First-principles data

We ran r2SCAN + spin-orbit coupling on electrons in CaPdF6 in R-3 (remark: The electrons are so heavy that they may hop rather than move in bands, which the calculation assumes) and found that its thermoelectric power at 600 K and a carrier density of 1e+18 cm⁻³ is -869 μV/K, its thermoelectric power at 600 K and a carrier density of 1e+19 cm⁻³ is -671 μV/K, its thermoelectric power at 600 K and a carrier density of 1e+20 cm⁻³ is -472 μV/K and its thermoelectric power at 600 K and a carrier density of 1e+21 cm⁻³ is -273 μV/K.
When Li2MnTiO4 in I-4m2 is calculated with r2SCAN+U, the formation enthalpy is -2.59 eV/atom.
When the point defect Ni(Ga) in gallium(III) telluride (Ga2Te3) in Cc, no. 9 is calculated with r2SCAN+rVV10, against HSE06's band edges, the acceptor level above the VBM is 0.29 eV, the depth of the deepest CTL from the closest band edge is 0.30 eV, the photon energy ħω_max at the maximum of the defect emission band is 0.90 eV and the defect capture barrier Eb (classical) is 1.31 eV.
We ran r2SCAN+rVV10 on Ge1 Ni1 S3 in Amm2, no. 38 and found that its average Ni Bader charge is 0.61 e, its average Ge Bader charge is 1.35 e and its average S Bader charge is -0.65 e.
We ran r2SCAN meta-GGA on B2 Ru1 Sc1 in Pnma, no. 62 and found that its calculated Eg is 0.00 eV.
When a Sb(Ge)-V(Ge) pair in tetragonal germanium dioxide is calculated with HSE06 hybrid DFT (remark: the host may rearrange around Sb_Ge–v_Ge(+3); a lower state of Sb_Ge–v_Ge(+3) may be missing; shallow levels aren't counted), the highest thermodynamically stable charge state is 3 e.
When B1 In3 N2 P2 in P3m1, no. 156 is calculated with r2SCAN meta-GGA, the softest optical mode frequency at q = 0 (negative if unstable) is 38.82 cm⁻¹.
We ran HSE12 on Cu1 S3 Sc1 Sn1 in Cmc21, no. 36 and found that its calculated lowest direct bandgap is 2.486 eV.
We ran r2SCAN + spin-orbit coupling on As1 Bi3 Se3 in P21/m, no. 11 (remark: The undoped crystal's own electrons and holes change the coefficient by 10 μV/K or more up to 10¹⁹ per cm³ at 300 K, up to 10²⁰ at 600 K and up to 10²⁰ at 900 K, and the second set's often at heavier doping and lower temperature too. Those values, of which some even have their sign reversed, hang on the gap, and on giving electrons and holes the same relaxation time. r2SCAN usually makes a gap too narrow. HSE06 gives these bands a gap of 0.04 eV) and found that its undoped electrical conductivity over relaxation time along the third principal axis at 300 K is 0.16 ×10¹⁸ per Ω m s, its undoped electrical conductivity over relaxation time along the third principal axis at 600 K is 1.3 ×10¹⁸ per Ω m s and its undoped electrical conductivity over relaxation time along the third principal axis at 900 K is 4.1 ×10¹⁸ per Ω m s.
We ran HSE06 hybrid DFT on the point defect N(O) in monoclinic yttrium oxide in C2/m, no. 12 (site 2a at 0 0 0) (remark: further charges may be stable) and found that its (+3/0) CTL above the VBM is 1.50 eV, its (+3/0) CTL below the CBM is 4.11 eV, its (0/−1) CTL above the VBM is 2.00 eV and its (0/−1) CTL below the CBM is 3.61 eV.
We ran r2SCAN meta-GGA on Ag3 S3 Y1 in R-3, no. 148 and found that its B/G is 7.12, its longitudinal sound velocity vL is 3.90 km/s, its transverse sound velocity is 1.34 km/s, its average elastic wave velocity vm is 1.52 km/s, its Debye temperature TD is 163 K and its κL,min is 0.47 W m-1 K-1.
We ran r2SCAN meta-GGA on Sc2VInN in P4/mmm and found that its Sc-site Vzz is -6.74 ×10²¹ V/m², its quadrupole asymmetry parameter for scandium is 0.22, its modulus of the scandium nuclear quadrupole coupling e²Qq/h is 35.8 MHz, its Sc NQR frequency ν_NQR (highest line) is 7.65 MHz, its V-site Vzz is -9.16 ×10²¹ V/m² and its quadrupole asymmetry parameter for vanadium is 0.00.
When Br6 Np1 Rb2 Tl1 in P21/c, no. 14 is calculated with r2SCAN+U, the calculated Eg is 2.78 eV.
When hole transport in silver sulfide (Ag2S) in P212121, no. 19 is calculated with r2SCAN + spin-orbit coupling (remark: The undoped crystal's own electrons and holes change the coefficient by 10 μV/K or more up to 10²⁰ per cm³ at 300 K, up to 10²⁰ at 600 K and up to 10²⁰ at 900 K, and the second set's often at heavier doping and lower temperature too. Those values, of which some even have their sign reversed, hang on the overlap, and on giving electrons and holes the same relaxation time. r2SCAN can close a real gap. HSE06 gives these bands a gap of 0.11 eV), the maximum power factor divided by relaxation time at 300 K is 6.1 ×10¹⁰ W/(m K² s), the maximum power factor divided by relaxation time at 600 K is 19 ×10¹⁰ W/(m K² s) and the maximum power factor divided by relaxation time at 900 K is 30 ×10¹⁰ W/(m K² s).
We ran r2SCAN+rVV10 with HSE06 band edges on the point defect V(S) in ordered WSe0.5S1.5 in P-6m2, no. 187 (site 2g at 0 0 0.31) and found that its ZPL energy for hole capture by the -1 charge state is 1.07 eV, its reorganisation energy λ for hole capture by a centre of charge -1 is 0.09 eV, its average phonon energy ⟨ħω⟩ for hole trapping at a defect of charge -1 is 22 meV, its lower bound on the electron–phonon coupling strength (Huang–Rhys S) for hole capture at defect charge -1 is 4.1, its classical barrier ΔEb for non-radiative hole capture in the -1 charge state is 2.61 eV and its emission maximum assuming radiative hole capture by a center of charge -1 is 0.98 eV.
We ran r2SCAN meta-GGA on CsNaV2O6 in C2/c and found that its hole effective mass along the b axis is 8.1 m_e, its hole band mass in a direction inclined at 10° to [100] is 19 m_e and its hole effective mass at 10° from the normal to the ab plane is 29 m_e.
We ran r2SCAN meta-GGA on H1 Pu1 Se1 in P-6m2, no. 187 and found that its formation enthalpy is -1.45 eV/atom.
We ran r2SCAN meta-GGA on La5Y4Sc in P4/mmm and found that its distance between the nearest lanthanum and scandium atoms is 3.47 Å and its distance between the nearest lanthanum and yttrium atoms is 3.64 Å.
We ran r2SCAN meta-GGA on Ir1 Mn1 Si1 in Pnma, no. 62 and found that its formation enthalpy is -0.71 eV/atom.
When Ba2 In1 Zn2 in Cmmm, no. 65 is calculated with r2SCAN meta-GGA, the (ρλ)_max (worst transport axis) is 44.8 ×10⁻¹⁶ Ω m².
We ran r2SCAN meta-GGA on Ta3Nb6H5O7 in P4/mmm and found that its ρ_calc is 8.95 g/cm³, its energy relative to competing phases is 148 meV per atom, its cohesive energy Ec is 5.92 eV/atom and its total density of states (TDOS) at EF is 0.38 per eV per atom.
When Au1 Pd3 Sr2 Zn4 in P-4m2, no. 115 is calculated with r2SCAN meta-GGA, the formation enthalpy is -0.57 eV/atom.
We ran r2SCAN meta-GGA on half-Heusler ThNiSn and found that its εs is 30.5.
We ran r2SCAN with HSE06 band edges on Sn on As's site in Ca3Ge2As4 in P21/c (site 4e at 0.49 0.2 0.77, in the growth that favours it most) and found that its defect formation energy with EF halfway between the VBM and CBM is 0.99 eV.
When n-type conduction in ordered ZnTe0.5Se0.5 in I-42d, no. 122 is calculated with HSE06 + spin-orbit coupling, the (PF/τ)_max (900 K, abs(S) ≥ 100 μV/K) is 7.1 ×10¹⁰ W/(m K² s).
When C31 Zr32 in Pm-3m, no. 221 (no spin) is calculated with r2SCAN meta-GGA, the mean atomic volume is 13.3 Å³ per atom.
When Cs1 F6 Hg1 K1 in P3m1, no. 156 is calculated with r2SCAN meta-GGA, the softest optical mode frequency at q = 0 (negative if unstable) is -111.6 cm⁻¹.
When Si2 Sr2 Zn1 in C2/m, no. 12 is calculated with r2SCAN meta-GGA, the Zn-site Vzz is 6.45 ×10²¹ V/m², the quadrupole asymmetry parameter for zinc is 0.06, the modulus of the zinc nuclear quadrupole coupling e²Qq/h is 19.0 MHz and the Zn NQR frequency ν_NQR (highest line) is 5.71 MHz.
When Ge3 Se2 Te1 in P3m1, no. 156 is calculated with r2SCAN+rVV10, the distance between the nearest germanium and selenium atoms is 2.65 Å and the distance between the nearest germanium and tellurium atoms is 2.78 Å.
When the point defect Ge(Ga) in a sheet of F1 Ga1 S1 (1 in 12) is calculated with BLYP, the VBM depth below vacuum is 6.05 eV.
When a (100) slab of Ca1 Mg1 Sb2 (about 9 Å thick ({100} on the underlying tetragonal axes), with Cd for the outermost Mg) is calculated with r2SCAN meta-GGA (remark: doubtful: the gap is so narrow that the bands may be crossed or inverted), the calculated lowest direct bandgap is 0.276 eV.
We ran HSE06 hybrid DFT on cadmium sulfide (CdS) in R3m, no. 160 (+1.5% biaxial strain in the (0001) plane) (remark: without LO-TO splitting) and found that its ω_max(Γ) is 290 cm⁻¹. As measured, CdS (F-43m) has a highest zone-centre phonon of 246 cm⁻¹ (film, 4.1 nm, 100 K, in situ resonant Raman).